Experiment gives GaZnGeN3 (alloy, P63mc) a band gap of 3.03 eV (diffuse reflectance). GaZnGeN3 (space group No. 4) was studied in HISS, where its calculated HISS band gap equals 4.02 eV.